compound, symmetry, functional, formation energy [eV atom⁻¹], lab value
Ca2Cu4AlGe3, #115, r2SCAN, -0.39, -
KBeAs, #187, RPA@r2SCAN, -0.53, -
Ba2HTeO6, #1, r2SCAN, -1.91, -
ZrMoN2, Pnma, HSE06, -1.19, -
dinickel silicide (Ni2Si), #189, MACE-MPA-0 (machine-learned potential), -0.55, Ni2Si (Pnma): formation enthalpy = -141 kJ/mol (thermochemical value of Oelsen and Samson-Himmelstjerna)
VRhPdAu, #99, r2SCAN, -0.24, -
Ag3InGa2Se6, #82, HSE06, -0.57, -
Y8PTe4Se3, #166, r2SCAN+rVV10, -1.83, -